DFT results

Ta4GeC2Sb in P-6m2
functional: r2SCAN
states at the Fermi level: 0.42 per eV per atom

BaPt2Ga in No. 166
functional: r2SCAN
absorption of a small sphere in water (400 to 700 nm): 23 μm²/μm³
absorption of a small sphere in water (700 to 1350 nm): 4.8 μm²/μm³

Ti8ZnC4 in No. 12
functional: r2SCAN
mean interband ε2 from 800 to 2500 nm: 31

RbK2TeF in P4/mmm
functional: r2SCAN
energy of formation: -1.93 eV/atom

Cs3Cr2Se4 in No. 15
functional: r2SCAN+rVV10
energy of formation: -1.08 eV/atom

BaLaCuO3(100) slab in No. 63, top layer BaLaCuO3, then BaLaCuO3, from the bulk band edges
functional: HSE06
surface electron affinity: 0.56 eV

Cs2YCu3F12 in No. 12
functional: HSE06
calculated band gap: 0.00 eV

Ge(SeO3)2 in No. 14, missing germanium atom
functional: r2SCAN with HSE06 band edges
zero phonon line (electron capture at charge 0): 3.17 eV
relaxation energy (electron capture at charge 0): 2.49 eV

Li4HoSc3Se8 in No. 166
functional: r2SCAN
energy of formation: -1.86 eV/atom

nickel phosphorus triselenide (NiPSe3) in No. 12, at a temperature of 300 K
functional: r2SCAN+rVV10
median speed (heat carriers along the best direction): 2.3 km/s
median lifetime (heat carriers along the best direction): 21 ps

non-crystalline S58Si21Se21
functional: r2SCAN+rVV10
remark: a learned potential made the glass; its conductivities tend to be high
Cahill-Pohl minimum thermal conductivity at 300 K: 0.27 W/(m K)
Cahill-Pohl minimum thermal conductivity at high temperature: 0.28 W/(m K)
longitudinal speed of sound: 2.27 km/s
transverse speed of sound: 1.22 km/s

La4As2Cl3 in P-3m1
functional: r2SCAN+rVV10
wavelength (dip in reflectance): 630 nm
reflectance (dip in reflectance): 7 %

BaLaTe2 in R-3m, (10-10) surface, 4.0 Å film
functional: r2SCAN
mean distance to the nearest neighbour: 3.173 Å
distance between the film's outermost nuclei: 3.613 Å
shortest distance between two atoms: 2.986 Å

Y2Cr3Sn5 in No. 72
functional: r2SCAN
volume: 22.9 Å³/atom

CoNiAs2 in No. 164
functional: r2SCAN
nearest neighbours (Co–As): 2.39 Å
nearest neighbours (Ni–As): 2.43 Å

I4/mmm MoSi2(001) on I4/mmm Bi2O2Se(103)
functional: r2SCAN+rVV10
shortest distance across: 1.67 Å

TaNiBe in No. 74
functional: r2SCAN
volume: 12.0 Å³/atom

Zn2VN3 in No. 36, zinc on the nitrogen site, 4a site (0, 0.35, 0.85), in equilibrium with the host's decomposition products
functional: r2SCAN with HSE06 band edges
remark: further charges may be stable
formation energy with Fermi level at valence band top (charge +3): -0.48 eV
formation energy with Fermi level at valence band top (charge +2): 0.42 eV
formation energy with Fermi level at valence band top (charge +1): 2.10 eV

V4WMo5 in No. 123
functional: r2SCAN
interband ε2 (0.5 eV): 51
interband ε2 (0.75 eV): 34
interband ε2 (1 eV): 32
interband ε2 (1.25 eV): 35
interband ε2 (1.5 eV): 32
interband ε2 (2 eV): 27

lanthanum zirconium oxide (La2Zr2O7) in No. 12, manganese at the zirconium position
functional: r2SCAN with HSE06 band edges
transition level above valence band (0/-1): 2.83 eV
transition level below conduction band (0/-1): 2.80 eV
transition level above valence band (-1/-2): 3.67 eV
transition level below conduction band (-1/-2): 1.97 eV

V6Rh5Pd in No. 6
functional: r2SCAN
net moment: 0.02 μB/atom

Pt (110)/single-layer α-In2Se3 (tetrahedral In down) contact
functional: r2SCAN+rVV10
remark: the sheet didn't stay whole
unrelaxed work of separation: 1.90 J/m²
spacing: 2.12 Å
work function of the contact: 5.31 eV

platinum monoboride (PtB) in No. 166
functional: r2SCAN
volume: 11.6 Å³/atom
measured: PtB (P63/mmc): volume 9.91 Å³/atom (diffraction)

Cu6MgO8(111) slab in No. 225
functional: PET-MAD
adsorption energy of whole H2 by a learned potential, which relaxed the structures: -0.18 eV

LaAgCdP2 in No. 156, neutral cadmium on the phosphorus site (next to 1 Ag, 3 Cd and 3 La), 30 atoms per supercell, pure elements as reference
functional: SCAN+rVV10
remark: doubtful: it includes the strain energy of another functional's geometry
defect formation energy: 2.86 eV

Sr2RuRhO6 in No. 148
functional: HSEsol
net moment: 0.30 μB/atom

Sc2TaC3 in C2/m
functional: r2SCAN
states at the Fermi level per eV per atom of its element (Sc 3d): 0.27
states at the Fermi level per eV per atom of its element (Ta 5d): 0.16
states at the Fermi level per eV per atom of its element (C 2p): 0.54

ZrN (100) deposited on BaHCl (001)
functional: r2SCAN+rVV10 with HSE06 band edges
remark: this method failed a lab check: a barrier's change between two metals on one substrate
electron barrier: 0.25 eV
hole barrier: 4.18 eV

ScZn2Sn2 in Cmcm
functional: r2SCAN
volume: 19.7 Å³/atom

C4H7BrINS2 in No. 9
functional: r2SCAN+rVV10
electron density of states mass: 7.0 m_e
effective density of conduction states at 300 K: 4.7e+20 per cm³
distance to the next conduction band: 0.00 eV
hole mass: 3.2 m_e
hole density of states mass: 3.7 m_e
effective density of valence states at 300 K: 1.8e+20 per cm³

C10H9N3O2 in No. 4
functional: r2SCAN+rVV10
hole mass (along a): 1.8 m_e
hole mass (normal to the ab plane): 11 m_e

MgCdTe2 in No. 122, lithium at the cadmium position
functional: r2SCAN+rVV10 with HSE06 band edges
remark: further charges may be stable
zero phonon line (electron capture at charge 0): 2.08 eV
relaxation energy (electron capture at charge 0): 0.52 eV
mean phonon energy (electron capture at charge 0): 21 meV
lower bound on the Huang Rhys factor (electron capture at charge 0): 24.4
classical barrier to nonradiative capture (electron capture at charge 0): 1.18 eV
emission peak if radiative (electron capture at charge 0): 1.56 eV